Co2PdPtNi2 in P3m1, 2 + 2 superlattice by LDA → average DOS within approximately ±0.4 eV of the Fermi level 1.280 states/eV per atom, spin polarization around the Fermi energy -59.57 %, maximum local spin moment 1.755 μ_B
As5N2S8Br5 in P1, #1 by r²SCAN+D4 → net magnetic moment μ 0.00 Bohr magnetons per atom
TiWC in P3m1 by MACE-MPA-0 (machine-learned potential) → minimum optical phonon frequency ω_min at the Γ point (imaginary modes negative) 159.9 1/cm
KTl2PdCl5 in P4/mmm, #123 by HSE06 → theoretical min. direct gap 2.20 eV, crystal density 4.50 g/cm³
Na3AuTe in P4/nmm by r²SCAN → net magnetic moment μ 0.00 Bohr magnetons per atom
(CH3)(SiH3)NH molecule on a silicon–germanium surface dimer of (100)-oriented silicon strained by −1% by CCSD(T) embedded in MP2 → binding energy for molecular adsorption 1.49 eV, hydrogen migration barrier 0.779 eV, E_bind (dissociative adsorption) 2.58 eV, energy gain upon dissociation 1.09 eV
Sr3SiO in Pnma by HSE06 → theoretical min. direct gap 0.76 eV, crystal density 3.98 g/cm³, signed distance to the hull of all other phases (positive above) -13 meV/atom; vs lab value: optical gap = 0.84 eV (from a Tauc plot for a direct gap, at room temperature, by diffuse reflectance, on a pressed powder)
BaSn in Cmcm, #63 by PET-OMAD-S (machine-learned potential) (remark: without LO-TO splitting) → highest-frequency Γ mode without LO–TO splitting 143 1/cm
Y3BiO4Cl4 in R3m by r²SCAN+rVV10 → formation energy from the elements -2.96 eV per atom
BeZn2S2Se in P3m1, +1.5% biaxial strain in the (0001) plane by LDA → theoretical lowest direct band-gap energy E_dir 1.828 eV
LuOCl in P213, #198 by r²SCAN → theoretical min. direct gap 5.84 eV
AlNi in R-3m, #166, on the lattice of AlCu by LDA → theoretical energy band gap 0.00 eV; vs lab value: unstrained AlNi (CsCl structure, Pm-3m): band gap = 0 eV (metallic, no gap)
ScNiCuGa in F-43m, #216 by PBE → net magnetic moment μ 0.00 Bohr magnetons per atom
BaTaO2F3 in P21, #4 by r²SCAN+rVV10 → average volume per atom 14.5 Å³ per atom
Ba2MgMoN4 in P3121 by r²SCAN with independent particles and HSE06's gap, where absorption reaches 1 per μm (remark: by direct transitions alone, 0.30 eV above the indirect gap) → photon energy at which the absorption coefficient reaches 1 μm⁻¹ 3.62 eV
Nd8Ti8O19Se9 in C2/m, #12 by r²SCAN (remark: without LO-TO splitting) → highest-frequency Γ mode without LO–TO splitting 856 1/cm
zircon-type ScPO4 by r²SCAN+D4 → crystal density 3.73 g/cm³, signed distance to the hull of all other phases (positive above) -170 meV/atom; vs lab value: density = 3.71 g/cm³ (pretulite, calculated from X-ray cell)
B2 TiRu in Pm-3m, #221, at 3 GPa by PBEsol → bulk modulus K 248 GPa
Zr2RuCu in Fm-3m, #225 by r²SCAN → net magnetic moment μ 0.00 Bohr magnetons per atom
Mn2Ag15O3 in P-3m1 by r²SCAN → crystal density 9.39 g/cm³, signed distance to the hull of all other phases (positive above) 58 meV/atom, cohesive energy per atom 3.36 eV per atom, density of states at the Fermi energy 0.25 per eV per atom
YGaN2 in P-4m2, #115 by PBEsol → minimum optical phonon frequency ω_min at the Γ point (imaginary modes negative) 161.9 1/cm, average high-frequency dielectric constant 7.191, lattice thermal conductivity at 300 K, averaged over x, y and z 21.09 W m⁻¹ K⁻¹, lattice thermal conductivity perpendicular to the c axis at 300 K 25.66 W m⁻¹ K⁻¹, c-axis component of the lattice thermal conductivity tensor at 300 K 11.96 W m⁻¹ K⁻¹, isotopically pure lattice thermal conductivity κ_pure at 300 K, averaged over x, y and z 21.30 W m⁻¹ K⁻¹
B1 ZnTe by PBE → average DOS within approximately ±0.2 eV of the Fermi level 0.503 states/eV per atom, average Fermi velocity 6.308 10⁵ m/s, E − EZB 299.2 meV/atom
NiIr3 in P4/mmm, #123 by PBEsol → direction-averaged ρλ 4.848 10⁻¹⁶ Ω m², in-plane ρλ product 4.532 10⁻¹⁶ Ω m², product of resistivity and electron mean free path along the c direction 5.637 10⁻¹⁶ Ω m², polycrystalline Poisson's ratio ν (Hill average) 0.260, polycrystalline P-wave velocity 5.482 km s⁻¹, aggregate shear-wave velocity VS 3.123 km s⁻¹
B2 RuAl by PBE → average DOS within approximately ±0.2 eV of the Fermi level 0.806 states/eV per atom, average Fermi velocity 5.480 10⁵ m/s, Drude plasma energy ħω_p averaged over directions 7.666 eV, direction-averaged ρλ 5.654 10⁻¹⁶ Ω m²
IrO2 in P42/mnm, at 12 GPa by PET-OMAD-S (machine-learned potential) → average volume per atom 10.1 Å³ per atom; vs lab value: IrO2 (P42/mnm) at ambient pressure: volume = 10.68 Å³/atom (diffraction)
Ag3O2 in Immm by PBEsol → average volume per atom 13.7 Å³ per atom
ScSBr in Cmcm, #63 by an independent-particle absorption spectrum (r²SCAN, shifted to HSE06's gap) → birefringence at a wavelength of 589 nm 0.210, index of refraction at 589 nm 2.26, theoretical blueshift of the optical absorption onset from the electronic band gap 0.17 eV
Li2Pt3Be in P-3m1, #164 by r²SCAN → formation energy from the elements -0.58 eV per atom
Ta4Nb2Si2B in Amm2, #38 by PBE → crystal density 11.55 g/cm³, signed distance to the hull of all other phases (positive above) 112 meV/atom, cohesive energy per atom 7.37 eV per atom, density of states at the Fermi energy 0.54 per eV per atom
Cd6Se3TeS2 in Cm, #8 by vdW-DF-C09 → hole effective mass mh* harmonically averaged over directions 0.200 m₀
WHfC2 in P-6m2, #187 by PBEsol → formation energy from the elements -0.17 eV per atom
Ni2Hf2Ta3O13 in Pm by PBE → crystal density 7.27 g/cm³, signed distance to the hull of all other phases (positive above) 103 meV/atom, cohesive energy per atom 6.92 eV per atom, density of states at the Fermi energy 0.14 per eV per atom